Simulation summary

* Nb10Ge6N (#162): r2SCAN formation energy -0.65 eV per atom
* MgPSeS2 (#12), conduction electrons: HSE06 + SOC highest power factor over relaxation time (300 K) 12 ×10¹⁰ W/(m K² s), highest power factor over relaxation time (600 K) 31 ×10¹⁰ W/(m K² s), highest power factor over relaxation time (900 K) 52 ×10¹⁰ W/(m K² s)
* Ni2CuSn4 (R-3m): r²SCAN+rVV10 density of states within about 0.2 eV of the Fermi level 0.310 states/eV per atom
* Hf2Ta2S5Se3 (#156), neutral S-on-Se antisite defect (SSe) (site 2 of 3), 36-site supercell, all Δμ = 0 relative to the elemental phases: GAM (remark: doubtful: it includes the strain energy of another functional's geometry) formation energy -0.60 eV
* WRuIr2 (#123), at the lattice parameters of WRuNi2: r2SCAN density of states within about 0.2 eV of the Fermi level 0.393 states/eV per atom, mean Fermi velocity 6.646 10⁵ m/s, Drude plasma energy (mean over directions) 6.701 eV, Drude plasma energy (in the basal plane) 6.549 eV, Drude plasma energy (along c) 6.994 eV, resistivity times mean free path, ρλ (mean over directions) 9.466 10⁻¹⁶ Ω m²
* Pt2SnBi3 (#6): r²SCAN+rVV10 colour CIELAB (L*) 82, colour CIELAB (a*) 0.00, colour CIELAB (b*) -2, colour CIELAB (C*) 2
* Sr2AgIrO6 (#2): r2SCAN energy above hull 28 meV/atom, cohesive energy 4.73 eV/atom, density 6.91 g/cm³, formation energy with spin-orbit coupling -1.676 eV/atom
* NaBa3IrO6 (#167): PBEsol+U (remark: without LO-TO splitting) highest zone-center phonon frequency 619 cm⁻¹
* Ba2Nb3WO12 (R-3m): r²SCAN+U nearest neighbours (W–O) 1.96 Å, nearest neighbours (Nb–O) 1.98 Å, nearest neighbours (Ba–O) 2.78 Å
* lead tetraborate (#31), N-on-O substitution (NO), Wyckoff 4b, (x, y, z) = (0.22, 0.87, 0.32): HSE06 transition level above valence band (0/-1) 1.52 eV, transition level below conduction band (0/-1) 4.10 eV
* Hf4TeS (#164): r2SCAN formation energy -0.81 eV per atom
* Y7Sc (Fm-3m): r2SCAN field gradient Vzz (Sc) 0.30 ×10²¹ V/m², field gradient's asymmetry (Sc) 0.00, quadrupole coupling size (Sc) 1.62 MHz, highest NQR line (Sc) 0.348 MHz
* ilmenite-type zinc metatitanate (#148): LDA (remark: doubtful) mean electron effective mass 3.13 electron masses
* zinc aluminum telluride (#111): r²SCAN and r²SCAN+rVV10 static dielectric constant 9.9
* TiGeSi2O8 (#71), (001) biaxial strain, ε∥ = +1.6%, ε⊥ = 0: HSE06 computed smallest direct gap 3.458 eV
* cubic barium fluoride, S-on-F substitution (SF), at the allowed chemical potentials that minimize its formation energy: r²SCAN with HSE06 band edges (remark: further charges may be stable) formation energy with Fermi level at valence band top (charge 0) 2.97 eV, formation energy with Fermi level at valence band top (charge -1) 7.70 eV
* PdGeO4 (#12), O vacancy (VO), 4i site at (0.11, 0, 0.38): r²SCAN+rVV10 with HSE06 band edges (remark: further charges may be stable) unpaired electrons (charge +2) 0.00, unpaired electrons (charge +1) 1, unpaired electrons (charge 0) 0.00
* ReO3-type molybdenum(VI) oxide (#221): HSE06 computed band gap 0.84 eV [experiment: MoO3 (orthorhombic alpha-MoO3, Pnma): band gap 3.2 eV]
* delafossite copper indium oxide (#166), Ge-on-O substitution (GeO), 1/26 substitution: evGW@r²SCAN computed widest gap near the Fermi level 1.638 eV, computed gap between filled and empty levels 1.638 eV
* BaSr11V24O72 (Pm): r2SCAN volume 12.6 Å³ per atom
* Na2ClBr (#123): HSE06+BSE binding energy of the lowest direct exciton 0.755 eV, energy of the lowest bright exciton 5.067 eV, refractive index at 589 nm with excitons 1.839
* NiTi4S8 (C2/m), (001) surface, ending in 2 S over NiTi2: r2SCAN work function 5.24 eV
* ScAgZnAl (#216), at the lattice parameters of ScCuZnAl: SCAN density of states within about 0.2 eV of the Fermi level 0.260 states/eV per atom, mean Fermi velocity 8.885 10⁵ m/s
* Sr3Ni3Zn (#63): r2SCAN width of hyperbolic range 0.00 eV, mean interband ε2 from 800 to 2500 nm 30